RbLiAg2Te2 [P-3m1] by B3PW91 => calculated smallest direct gap 1.792 eV
Hg3GeO4 [P1], +1.5% biaxial strain in the (100) plane by r2SCAN+rVV10 => calculated smallest direct gap 2.503 eV
tetragonal scandium tantalate (ScTaO₄) [#109], on the lattice of IrTaO4 by GW (G0W0@HSE06) => calculated smallest direct gap 5.663 eV
monoclinic Ga₅AlP₂Sb₄ [#5] by DFT-HSE06 => calculated smallest direct gap 1.297 eV
fluorite-type strontium chloride [#225], +2.4% biaxial strain in the (111) plane, other dimensions held by HSE03 => calculated smallest direct gap 6.492 eV [expt.: unstrained SrCl2 (Fm-3m): band gap 7.5 eV (Cl K and L2)]
orthorhombic ordered Cd₀.₅Zn₀.₅S₀.₅Se₀.₅ [#25], +2.4% biaxial strain in the (001) plane by PBE0 => calculated smallest direct gap 2.674 eV [expt.: Cd0.5Zn0.5S0.5Se0.5 (wurtzite, P63mc): band gap 2.43 eV (film, 300 K, optical transmission)]
Rb2MgIBr3 [Immm], at 6 GPa by GW (G0W0@HSE06) => calculated smallest direct gap 6.840 eV
monoclinic Ge₃Se₂Te (010) surface [#11], 8.1 Å film by HISS => calculated smallest direct gap 1.347 eV
rhombohedral ordered In₀.₆Al₀.₄As₀.₄Sb₀.₆ [#160], -2% biaxial strain in the (0001) plane by r2SCANh => calculated smallest direct gap 0.262 eV
orthorhombic CFC-12 (CCl₂F₂) [#43] by HSE06+D3(BJ) => calculated smallest direct gap 7.451 eV
2H-tungsten disulphide, +3.38% shear strain between [11-20] and [0001] by rVV10 => calculated smallest direct gap 1.697 eV [expt.: unstrained WS2 (P63/mmc): smallest direct gap 2.0 eV (300 K, A exciton transition energy, exciton binding not added)]
K2SrZn2S4 [C2/m] by RS-DDH => calculated smallest direct gap 3.960 eV